Simulation summary

## LaRuH5 (P21/m)
r2SCAN results
calculated electronic band gap: 0.00 eV

## Ba₃Cu₂Fe₂O₅Se₂ (I4/mmm, tetragonal)
HSE06 results
calculated electronic band gap: 1.49 eV

## Ni₃AuSn₂Sb (P1, triclinic)
GAM results
calculated electronic band gap: 0.00 eV

## GaInO₃ (R3m, rhombohedral)
PBEsol results
calculated electronic band gap: 0.38 eV
expt.: GaInO3 (β-Ga2O3 type, C2/m): band gap 3.3 eV (approximate)

## Mg₄Y₆AlZn (P2/c, monoclinic), 2 + 2 superlattice
MS1 results
calculated electronic band gap: 0.00 eV

## TiPdIn₂ (Cmcm, orthorhombic)
r2SCAN results
calculated electronic band gap: 0.00 eV

## Li₂SrAg₂Sb₂ (R3̄m, rhombohedral)
HSE06 results
calculated electronic band gap: 0.00 eV

## InAl₂NAs₂ (Cm, monoclinic), on the lattice of InAl2NSb2
HSE06 results
calculated electronic band gap: 0.00 eV

## Ac₂FeGaO₆ (C2/m, monoclinic)
HSE06 results
calculated electronic band gap: 3.32 eV

## Pb₃ZnSn₂Te₆ (Amm2, orthorhombic)
HSE06 results
remark: doubtful: the gap is so narrow that the bands may be crossed or inverted
calculated electronic band gap: 0.11 eV

## BaGa₄Te₇ (Pmn2₁, orthorhombic)
r²SCAN+rVV10 results
calculated electronic band gap: 1.23 eV

## (GdₓLa₁₋ₓ)₂Sn₂O₇ (x = 0.625) (Fd3̄m, cubic), random substitutional alloy
HSE06 results
calculated electronic band gap: 4.47 eV

## Ni₄Pd₂Pt₃ (C2/m, monoclinic)
r2SCAN results
calculated electronic band gap: 0.00 eV

## Cs2Au2Hg (I4/mmm), start: r²SCAN
GW (G0W0 from r²SCAN) results
calculated electronic band gap: 1.75 eV

## Sr3Zn3Bi2AsH3 (R3)
LDA results
calculated electronic band gap: 0.78 eV

## Zr₂TaSiC₄ (P3m1, trigonal), -1.5% biaxial strain in the (11-20) plane
r2SCAN results
calculated electronic band gap: 0.00 eV

## K₃MgNp₂O₉ (P3̄m1, trigonal)
HSE06 results
calculated electronic band gap: 2.17 eV

## Ca₃Mg₂Ag (P4/mmm, tetragonal)
r2SCAN results
calculated electronic band gap: 0.00 eV

## wulfenite (lead molybdenum oxide) (I4₁/a, tetragonal)
DD-RSH-CAM results
calculated electronic band gap: 4.53 eV

## Ag₂BiGaSe₄ (I4̄, tetragonal)
r2SCAN results
calculated electronic band gap: 1.33 eV

## A-type dipraseodymium trioxide (P3̄m1, trigonal), on the r2SCAN structure
LC-ωPBE results
remark: 4f levels left out
calculated electronic band gap: 10.58 eV
expt.: band gap 3.9 eV (single crystal, optical absorption edge)

## AgZn2GaSe4 (I-42m)
optB86b-vdW+U results
calculated electronic band gap: 0.84 eV

## AlGaTe₃ (Cc, monoclinic), -1% biaxial strain in the (100) plane
LDA results
calculated electronic band gap: 0.32 eV

## ZrTiPd₂ (P4/mmm, tetragonal), -1.5% biaxial strain in the (001) plane
HSE06 results
calculated electronic band gap: 0.00 eV

## Tl5SbS4Cl2 (Amm2)
r²SCAN+rVV10 results
calculated electronic band gap: 1.47 eV

## ZrNb₂N(101) surface (P4/nmm, tetragonal), 9.4 Å film
HISS results
calculated electronic band gap: 0.00 eV

## Ba₂SrGe₆ (Immm, orthorhombic)
r2SCAN results
calculated electronic band gap: 0.00 eV

## AuIrS2 (C2/c)
HSE06 results
calculated electronic band gap: 1.43 eV

## Ba₂PaAs₃ (C2/m, monoclinic)
HSE06 results
calculated electronic band gap: 1.17 eV

## Y₆AlSn (P4/mmm, tetragonal)
HSE06 results
calculated electronic band gap: 0.00 eV

## K2RbPS4 (I-42m)
HSE06 results
calculated electronic band gap: 3.83 eV

## Ba₃Sr₂Si₂N₆ (C2/c, monoclinic)
HSE06 results
calculated electronic band gap: 2.28 eV